Simulation summary

formula & symmetry & system & functional & remark & result & lab value \\
\hline
glassy Ga₂₄Sb₄₀Te₂₆Se₁₀ (at.%) & - & - & r2SCAN & a learned potential made the glass & static dielectric constant 25.879 & - \\
MgO & Fm-3m & B on Mg's site next to Ga on Mg's site & r2SCAN & B_Mg–Ga_Mg(-2) has rearranged away from the named sites & metastable transition level above valence band (-1/-2) 4.93 eV & - \\
C₁₄H₈Se₂ & P2₁/c & at a pressure of 1.5 GPa & HSE06+D3 & - & lattice constant a 11.68 Å; lattice constant b 5.870 Å; lattice constant c 7.842 Å; density 2.171 g/cm³; mean distance to the nearest neighbour 1.223 Å; shortest distance from Se to its first shell of neighbours 1.866 Å & C14H8Se2 (P21/c): a = 12.037, b = 6.025, c = 8.42 Å (on the paper's own axes) \\
Al₂GeSe & I4̄2d & missing Al atom (V(Al)), under the most favorable growth conditions for the defect & r2SCAN with HSE06 band edges & - & formation energy with Fermi level in mid gap 2.06 eV & - \\
MgLa₅ & P6̄2m & - & r2SCAN & - & states at the Fermi level per eV per atom of its element (La 5d) 1.34; states at the Fermi level per eV per atom of its element (La 4f) 0.14 & - \\
ReRb₃F₈ & P6₃mc & - & r2SCAN & - & distance to the next valence band of its spin 0.00 eV; distance to the valence top of the other spin 1.08 eV & - \\
CdCu₂GeTeS₃ & Cm & - & r2SCAN & - & shear modulus 27 GPa; Young's modulus 71 GPa & - \\
ZnMnSnO4 & P4122 & - & HSE06 & - & sizes of the largest moments within atomic spheres (Mn) 4.10 μB & - \\
Sn₃Zn₃Cu₆Se₄S₈ & Cm & F substitutional on S (F(S)), 4b lattice site, (x, y, z) = (0.21, 0.24, 0.93), growth limit where this defect forms most easily & r2SCAN with HSE06 band edges & further charges may be stable & formation energy with Fermi level at valence band top (charge +1) 0.81 eV; formation energy with Fermi level at valence band top (charge -1) 2.01 eV & - \\
Zn₂PdZr₃ & P4/mmm & - & PBEsol & without LO-TO splitting & highest zone-center phonon frequency 192 cm⁻¹ & - \\
MgAgCl3 & R-3 & - & HSE06+BSE & - & binding energy of the lowest direct exciton 0.633 eV; energy of the lowest bright exciton 4.059 eV; refractive index at 589 nm with excitons 1.948 & - \\
Ta₂NiTe₂O₁₀ & P1̄ & - & r2SCAN+U & - & shear modulus 59.6 GPa; Young's modulus 142 GPa; Poisson ratio 0.19; density 7.35 g/cm³; hydrostatic bulk modulus 73.6 GPa; universal anisotropy index 0.90 & - \\
HfPm₂Rb₂Se₆ & C2/m & - & r2SCAN+rVV10 & 4f levels left out & energy above hull 19 meV/atom; density 5.20 g/cm³; formation energy with spin-orbit coupling -1.872 eV/atom & - \\
P63mc MoN(10-10) on P-4m2 AlGaAs2(001) [zincblende (100)] & - & - & r2SCAN+rVV10 with HSE06 band edges & this method failed a lab check: a barrier's change between two metals on one substrate & electron barrier 0.96 eV; hole barrier 0.79 eV & - \\
PbCs & I4₁/acd & - & r2SCAN & - & energy above hull 0.0 meV/atom; cohesive energy 2.16 eV/atom; density 5.76 g/cm³; formation energy with spin-orbit coupling -0.431 eV/atom & - \\
CdMg₃Te₄ & P4̄m2 & - & PBEsol & without LO-TO splitting & highest zone-center phonon frequency 279 cm⁻¹ & - \\
La4Pd3Si & Pmm2 & - & r2SCAN & - & mean Bader basin volume (La) 24.0 Å³; mean Bader basin volume (Pd) 28.0 Å³; mean Bader basin volume (Si) 27.8 Å³ & - \\
Ti2NbTe2 & I4/mmm & - & HSE06+D3(BJ) & - & lowest optical phonon at the zone centre (negative if imaginary) 78.67 cm⁻¹ & - \\
Sc₂MnS₄ & C2/m & - & r2SCAN & - & elastic constant (C46) -2.2 GPa & - \\
InScO₃ & R3 & Cd substitutional on In (Cd(In)) (site 1 of 2), substitution level 1/8 & r2SCAN & - & net spin moment of the cell 1 μB; largest spin moment on one atom 0.136 μB & - \\
SnGa₂Zn₂ & P3̄m1 & fixed Au₂Ga₂Sn cell & PBEsol & - & calculated band gap 0.00 eV & - \\
spinel zinc thioaluminate & - & Zn-on-Al antisite (Zn(Al)) & r2SCAN with HSE06 band edges & further charges may be stable & transition level above valence band (0/-1) 0.76 eV; transition level below conduction band (0/-1) 2.68 eV & - \\
C₁₂H₈Ag₂FeN₈ & C2/c & - & r2SCAN+rVV10 & - & elastic constant (C46) 0.4 GPa & - \\
niobium dioxide (NbO₂) & P2₁/c & - & r2SCAN & - & energy above hull 0.0 meV/atom; cohesive energy 6.83 eV/atom; density 5.90 g/cm³ & NbO2 (I41/a): density 5.9 g/cm³ (X-ray); NbO2 (tetragonal, I41/a): cohesive energy 6.9272 eV per atom (0 K) \\